formula & space group & system & functional & theoretical bandgap [eV] & lab value \\
\hline
vacancy-ordered double perovskite cesium titanium(IV) chloride & - & - & HSE06 & 3.57 & Cs2TiCl6 (Fm-3m): optical gap = 2.54 eV (film, optical absorption onset) \\
Ru-Co-Al compound Ru$_{2}$CoAl$_{2}$ & I4/mmm & (101) face, 9.0 Å film & HISS & 0.00 & - \\
zincochromite (zinc chromite) & - & on the r2SCAN+U structure & r²SCAN+DMFT at 600 K, paramagnetic & 3.20 & - \\
La$_{3}$Os$_{2}$O$_{10}$ (lanthanum osmium oxide) & C2/m & - & HSE06 & 1.21 & - \\
Cl$_{2}$CrI & C2/m & - & HSE06 & 2.76 & - \\
As$_{3}$Ga$_{2}$In$_{2}$N & Cm & - & r2SCAN & 0.00 & - \\
LiBiCu2F8 & I422 & - & HSE06 & 4.83 & - \\
ScTiCuAl3 & P3m1 & 1 + 1 superlattice & PBEsol & 0.00 & - \\